With DFT (r2SCAN), we obtain for the Mössbauer hyperfine parameters of 155Gd in CF2Gd2 (space group P-3m1) a Gd isomer shift relative to the SmPd3 source of 0.47 mm/s, a nuclear quadrupole coupling constant of gadolinium of 2.09 mm/s, a Vzz(Gd) of 4.74 ×10²¹ V/m² and an asymmetry parameter of the electric field gradient at Gd of 0.07.
Calculations on AuCaGeLa (space group F-43m) with DFT (r2SCAN) yield a N(EF) of 0.11 per eV per atom.
Calculations on NaHgPaCl6 (space group P-31c) with r2SCAN+rVV10 yield a Vzz(Cl) of 3.64 ×10²¹ V/m², an asymmetry parameter of the electric field gradient at Cl of 0.58, an abs(CQ) for Cl of 7.20 MHz and a highest ν_NQR(Cl) of 3.80 MHz.
With r2SCAN with HSE06 band edges, we obtain for a copper monovacancy (V(Cu)) in wurtzite-stannite CdCu2GeS4 a charge-state transition level (0/1-) referenced to the VBM of 0.09 eV and a charge-state transition level (0/1-) under the CBM of 1.59 eV.
Calculations on Mg6RhSn2 (space group P-62m) with DFT (r2SCAN) yield an imaginary part of the interband dielectric function at 3 eV of 19 and an imaginary part of the interband dielectric function at 5 eV of 3.7.
Calculations on the Al 2p level in ordered In0.875Al0.125Sb (space group F-43m) (reference: aluminium, in space group 225) with DFT (r2SCAN) yield a binding energy below the valence band edge of 73.22 eV, a core-level binding energy shift of 0.52 eV, an initial-state component of the XPS chemical shift of 0.22 eV and a final-state contribution to the core-level shift of 0.30 eV.
Calculations on Cl4CsIn2Tl (space group P2/m) with PET-OMat-S (machine-learned potential) (remark: without LO-TO splitting) yield a highest phonon wavenumber at q = 0 (without LO–TO splitting) of 146 cm⁻¹.
Calculations on GaMn2Ti (space group P4/mmm) with DFT (r2SCAN) yield a mean Mn Bader volume of 14.1 Å^3, a mean Ti Bader volume of 10.4 Å^3 and a mean Ga Bader volume of 15.8 Å^3.
With DFT (r2SCAN), we obtain for AuGaPdZn (space group F-43m) a 4d-projected local density of states at the Fermi level per eV per palladium atom of 0.22, a 5d-projected local density of states at the Fermi level per eV per gold atom of 0.084, a 3d-projected local density of states at the Fermi level per eV per zinc atom of 0.008, a 4s-projected local density of states at the Fermi level per eV per gallium atom of 0.12 and a 4p-projected local density of states at the Fermi level per eV per gallium atom of 0.39.
In experiments on GeMgN2 (Pna21), the band gap is 4.28 eV (film, optical transmittance). Calculations on GeMgN2 (space group R-3m) (biaxially strained by -3% in the (10-10) plane) with DFT (r2SCAN) yield a theoretical band gap of 3.1 eV.
With r2SCAN+U+rVV10, we obtain for I6Mg2Mn (space group P-31m) a net magnetic moment μ of 0.0 μB/atom.
With DFT (r2SCAN), we obtain for Cu2B2Se3S (space group C2) an average Cu vibrational frequency ωav of 135 cm⁻¹, an average B vibrational frequency ωav of 532 cm⁻¹, an average Se vibrational frequency ωav of 191 cm⁻¹ and an average S vibrational frequency ωav of 321 cm⁻¹.
With DFT (PBEsol), we obtain for ordered Sn0.1Ge0.9 (space group I-4m2) a Debye temperature ΘD from the average sound velocity of 317.9 K.
Calculations on ordered Mg0.5Zn0.5RhGa (space group P-3m1) with DFT (r2SCAN) yield a formation enthalpy of -0.5 eV per atom.
Calculations on Ba6BiPSb2 (space group P21/c) with r2SCAN+rVV10 yield an average electron effective mass of 0.29 mₑ.
Calculations on Ga2InN3 (space group Cc) with DFT (r2SCAN) yield an electron–LO-phonon coupling constant αe of 0.307, a polaron binding energy E_pol (electron) of 25 meV, a conduction-band polaron mass of 0.13 mₑ, a Fröhlich polaron coupling constant for holes of 0.964, a polaronic binding energy of a hole of 80 meV and a m* (hole polaron) of 1.2 mₑ.
With r2SCAN with HSE06 band edges, we obtain for interstitial Sc in Ni2Sc2O7 (space group Fd-3m) a 0–0 transition energy for hole capture starting from charge state +2 of 1.62 eV and a relaxation energy for hole capture in charge state +2 of 1.24 eV.
Calculations on GaNb12Sn3 (space group Pmmm) with DFT (r2SCAN) yield a modulus of rigidity (G) of 37.4 GPa, a Young's modulus of 105 GPa, a Poisson coefficient of 0.40, a mass per unit volume of 8.74 g/cm^3, a bulk modulus of 171 GPa and a universal anisotropic index of 0.41.
Calculations on FeInTa6 (space group Pm-3) with DFT (r2SCAN) yield a largest magnetic moment from the spin density integrated over an atomic sphere of 2.53 μ_B.
Calculations on Ga5RuSc (space group P4/mmm) with DFT (r2SCAN) yield a plasma energy of 4.92 eV, a r.m.s. Fermi speed of 6.95 ×10⁵ m/s, a ρ0 × λ of 14.5 ×10⁻¹⁶ Ω m², a lowest plasma frequency ωp of 4.65 eV, a maximum Drude plasma frequency of 5.05 eV and a ρλ along the most favorable axis of 13.4 ×10⁻¹⁶ Ω m².
With DFT (r2SCAN), we obtain for N4OSc5 (space group Immm) a bare intraband plasma frequency ħω_p of 4.12 eV, a smallest eigenvalue of the unscreened plasma frequency tensor of 3.60 eV, a ħω of the lowest plasmon of 1.70 eV, an interband threshold energy Eib of 2.88 eV, an optical transparency window width ΔE above the plasmon of 1.18 eV and a solar absorptance αs (opaque) of 56 %.
Calculations on L12 Pd3Ti (+2.4% (111) biaxial strain, out-of-plane dimension fixed) with hybrid DFT (HSE06) (remark: without LO-TO splitting) yield a highest phonon wavenumber at q = 0 (without LO–TO splitting) of 203 cm⁻¹.
With DFT (r2SCAN), we obtain for BaPbSe2 (space group Fd-3m) a V/N of 33 Å3/atom.
Calculations on CrGa6Ti (space group P4/mmm) with DFT (r2SCAN) yield a net magnetic moment μ of 0.3 μB/atom.